Calculations on RbNa$_{2}$ (space group P-3m1, No. 164) with AM05 (remark: doubtful: it includes the strain energy of another functional's geometry) yield a ΔH$_{f}$ of 0.06 eV atom⁻¹.

Calculations on rock-salt lead monoselenide (space group Fm-3m, No. 225) (-1% biaxial strain parallel to (111)) with GGA-PBEsol yield a lowest ω$_{opt}$(Γ) (< 0 if imaginary) of 49.11 cm⁻¹.

Calculations on SrNiP (space group P6$_{3}$/mmc, No. 194) (NM calculation) with r²SCAN yield a calculated energy band gap of 0.00 eV.

Calculations on a sheet of GeBi2SeTe3 (space group R3m) (1 layer) with LAK (remark: doubtful: it includes the strain energy of another functional's geometry) yield a ΔH$_{f}$ of -0.11 eV atom⁻¹.

With r2SCAN+U, we obtain for NiFeO(PO$_{4}$) (space group Pnma, No. 62) a mass density of 4.33 g/cc and an E$_{hull}$ (compound itself excluded from the hull) of -19 meV/atom.

Calculations on NiOs3Al4 (space group Im-3m) with PET-OMAD-S (machine-learned potential) yield a volume of 13.1 Å³ per atom.

With GGA-PBEsol, we obtain for Li$_{2}$RuGe (space group F-43m, No. 216) a calculated energy band gap of 0.00 eV.

With r²SCAN, we obtain for NaTl-type LiZn a volume of 14.2 Å³ per atom. Experimentally, LiZn (Fd-3m) has a volume of 15.14 Å³/atom (diffraction).

With r²SCAN, we obtain for TlBa$_{4}$Cu$_{3}$O$_{8}$ (space group I4/mmm, No. 139) a volume of 16.7 Å³ per atom.

With r2SCAN+D4, we obtain for NBrO$_{3}$ (space group C2, No. 5) a ΔH$_{f}$ of -0.01 eV atom⁻¹.

Calculations on indium monophosphide (InP) with PBEsol on HSE06 bands+SOC yield a direction-averaged μ$_{e}$ at 300 K of 3726 cm²/(V s), a μ$_{n}$ (∥ stress, 300 K) of 3726 cm²/(V s), a μ$_{n}$ (⊥ stress, avg., 300 K) of 3726 cm²/(V s), a hole mobility μ$_{h}$ at 300 K (averaged over directions) of 168.3 cm²/(V s), a μ$_{h}$ along the stress axis at 300 K of 168.3 cm²/(V s) and an average μ$_{h}$ normal to the stress axis at 300 K of 168.3 cm²/(V s). As measured, InP (F-43m) has an electron mobility of 5400 cm²/(V s) (300 K, handbook's upper value for pure samples) and a hole mobility of 150 cm²/(V s) (low-field).

With r2SCAN+rVV10, we obtain for Sr$_{2}$ZnGeN (space group P2$_{1}$/m, No. 11) a mass density of 4.74 g/cc, an E$_{hull}$ (compound itself excluded from the hull) of 56 meV/atom, a cohesive energy (E$_{coh}$) of 3.56 eV atom⁻¹ and a density of states at the Fermi level of 0.40 per eV per atom.

Calculations on Rb3Au6Hg (space group Cmmm) with r²SCAN yield a ΔH$_{f}$ of -0.28 eV atom⁻¹.

With GGA-PBE, we obtain for ordered Sn$_{0.5}$Si$_{0.5}$C (space group P6$_{3}$mc, No. 186) (-1.5% [0001] uniaxial strain) a lowest ω$_{opt}$(Γ) (< 0 if imaginary) of 83.45 cm⁻¹ and a mean electronic dielectric constant ε$_{∞}$ of 8.351.

With r2SCAN+U, we obtain for silver hollandite (AgMn$_{4}$O$_{8}$) a largest local moment of 2.92 μB, a μ$_{0M}$ of 1.10 T, an absolute spin polarisation at the Fermi level of 100 % and an energy of the lowest non-ferromagnetic order relative to the ferromagnetic state of 26 meV per magnetic atom.

Calculations on NaSnN (space group P6$_{3}$mc, No. 186) with GGA-PBEsol yield a B$_{0}$ of 58 GPa.

With GGA-PBEsol, we obtain for rock-salt scandium monophosphide (space group Fm-3m, No. 225) (remark: without LO-TO splitting) a highest Γ-point phonon frequency of 322 cm⁻¹.

With HSE06, we obtain for rubidium tin tribromide (RbSnBr$_{3}$) (space group Pnma, No. 62) a calculated direct band gap of 1.60 eV and a calculated electronic band gap E$_{g}$ with SOC included of 1.37 eV.

With r2SCAN+rVV10, we obtain for B1 calcium monosulfide a net magnetic moment μ of 0.00 μ_B/atom.

Calculations on CuNbN$_{2}$ (space group R-3m, No. 166) with r²SCAN yield a mass density of 6.18 g/cc, an E$_{hull}$ (compound itself excluded from the hull) of 137 meV/atom and a cohesive energy (E$_{coh}$) of 5.56 eV atom⁻¹.

Calculations on Ca$_{3}$NSb (space group Pm-3m, No. 221) with GGA-PBEsol yield a B$_{0}$ of 62 GPa.

Calculations on Dy$_{2}$SiTe (space group P6$_{3}$/mmc, No. 194) with r²SCAN yield a mass density of 7.25 g/cc, an E$_{hull}$ (compound itself excluded from the hull) of 15 meV/atom and a density of states at the Fermi level of 0.12 per eV per atom.

With r²SCAN, we obtain for LiTlO$_{2}$ (space group R-3m, No. 166) (remark: without LO-TO splitting) a highest Γ-point phonon frequency of 443 cm⁻¹.

With GGA-PBE, we obtain for Ce$_{2}$B$_{7}$C (space group P4bm, No. 100) a volume of 10.2 Å³ per atom.